| Crystal | Space group | System | Method | Remark | Result |
|---|---|---|---|---|---|
| rhombohedral CoFe₃Nb₂ | R3̄m, #166 | - | DFT-r2SCAN | - | magnetisation 1.34 T; spin polarisation at Fermi level 19 % |
| monoclinic Ga₄MnZnS₈ | C2, #5 | - | DFT-r2SCAN | - | distance to the next valence band of its spin 0.07 eV |
| trigonal AlGa₂Sb₃ | P31m, #157 | Pb-on-Al substitution, substituted fraction x = 1/6 | DFT-PBEsol | doubtful | substitution energy 1.1 eV |
| orthorhombic Y₂BaO₄ | Pnma, #62 | K-on-Ba substitution | r2SCAN with HSE06 band edges | - | emission width at 300 K (electron capture at charge 0) 0.66 eV |
| monoclinic CoLa₂Ge₂ | C2/m, #12 | - | DFT-r2SCAN | - | log moment slope with log volume 0.95; hydrostatic bulk modulus 65.6 GPa |
| HfSnS3 | Pnma | Hf vacancy | r2SCAN+rVV10 with HSE06 band edges | further charges may be stable | unpaired electrons (charge 0) 0.00; unpaired electrons (charge -2) 0.00; unpaired electrons (charge -3) 1; unpaired electrons (charge -4) 0.00 |
| monoclinic Mn₂CaSbO₄ | C2/c, #15 | antimony-121 Mössbauer spectra | DFT-r2SCAN | - | isomer shift against InSb (Sb) -6.79 mm/s; quadrupole coupling (Sb) 19.63 mm/s; field gradient Vzz (Sb) -44.8 ×10²¹ V/m²; field gradient's asymmetry (Sb) 0.08 |
| orthorhombic Al₃Co₃MoNb | Pmm2, #25 | - | DFT-PBEsol | - | volume 13 Å³ per atom |
| TiTaNbIr | F-43m | -1.5% biaxial strain in the (001) plane | DFT-r2SCAN | without LO-TO splitting | highest zone-center phonon 266 cm⁻¹ |
| CH7F5N6O2S | P-1 | at 3 GPa | r2SCAN+D3(BJ) | doubtful | hole mass (harmonic mean over directions) 8.563 m_e |
| orthorhombic CuKS | Pnma, #62 | holes in the valence band | r2SCAN + spin-orbit coupling | - | Seebeck coefficient at 300 K (doping 1e+18 per cm³) 697 μV/K; Seebeck coefficient at 300 K (doping 1e+19 per cm³) 499 μV/K; Seebeck coefficient at 300 K (doping 1e+20 per cm³) 299 μV/K; Seebeck coefficient at 300 K (doping 1e+21 per cm³) 89 μV/K |
| Tl2Zn3F8 | C2/m | - | a hybrid's calculation of manganese's light (HSE06 ΔSCF on r2SCAN+U's structure, scaled to measurement) | - | energy of Mn²⁺'s emission 2.06 eV |
| HfZrPt2Ga4 | Amm2 | - | MS0 | - | volume 16 Å³ per atom |
| In2GeSe | I-42d | (101) surface, ending in half a plane of In over Se, from the bulk band edges | r2SCAN+rVV10 | - | surface electron affinity 4.8 eV |
| monoclinic Sc₃CS₂ | C2/m, #12 | - | DFT-HSE06 | - | computed band gap 0.0 eV |
| orthorhombic Zn₇P₁₀ | Fdd2, #43 | - | DFT-r2SCAN | - | mean phonon frequency (Zn) 133 cm-1; mean phonon frequency (P) 304 cm-1 |
| monoclinic PtMg₃Ca | P2₁/m, #11 | - | DFT-r2SCAN | - | states at Fermi level with spin-orbit coupling 0.45 per eV per atom; cohesive energy with spin-orbit coupling 2.94 eV/atom |
| LaMoN3 | Ama2 | - | DFT-r2SCAN | - | quadrupole coupling size (Mo) 4.32 MHz; highest NQR line (Mo) 1.23 MHz |
| cubic GaLa₃Br₃ | Pm3̄m, #221 | - | r2SCAN+rVV10 | - | reflectance (450 nm) 32 %; reflectance (550 nm) 34 %; reflectance (633 nm) 38 %; reflectance (650 nm) 39 % |
| tetragonal HgTl₂GeTe₄ | I4̄2m, #121 | mobile electrons | r2SCAN + spin-orbit coupling | The undoped crystal's own electrons and holes change the coefficient by 10 μV/K or more up to 10¹⁸ per cm³ at 300 K, up to 10¹⁹ at 600 K and up to 10²⁰ at 900 K, and the second set's often at heavier doping and lower temperature too. Those values hang on the gap, and on giving electrons and holes the same relaxation time. r2SCAN usually makes a gap too narrow. HSE06 gives these bands a gap of 0.32 eV | highest power factor over relaxation time (with a coefficient of at least 100 microvolt per K, 300 K) 5.8 ×10¹⁰ W/(m K² s); highest power factor over relaxation time (with a coefficient of at least 100 microvolt per K, 600 K) 22 ×10¹⁰ W/(m K² s) |
| orthorhombic Pt₃MnO₆ | Cmmm, #65 | neutral vacancy on the O sublattice (3-fold site), supercell of 30 atoms | DFT-r2SCAN | not the ground state; doubtful: the moment doesn't fit the electron count, so bands are partly filled on this k-mesh | net spin moment of the cell 13.81 μB; largest spin moment on one atom 4.368 μB |
| hexagonal Co₂Gd₂I | P6̄m2, #187 | - | DFT-r2SCAN | - | sizes of spin moments (with spin-orbit coupling, Gd) 7.26 μB; sizes of spin moments (with spin-orbit coupling, Co) 1.64 μB |
| tetragonal Sn₃Pt₄ScLa₂ | P4̄m2, #115 | - | DFT-r2SCAN | - | field gradient Vzz (La) 5.46 ×10²¹ V/m²; field gradient's asymmetry (La) 0.02; quadrupole coupling size (La) 27.2 MHz; highest NQR line (La) 5.82 MHz; field gradient Vzz (Sc) 3.76 ×10²¹ V/m²; field gradient's asymmetry (Sc) 0.00 |
| monoclinic SnZnAg₂TeS₃ | Cm, #8 | - | DFT-HSE06 | - | magnetic moment 0.0 μB per atom |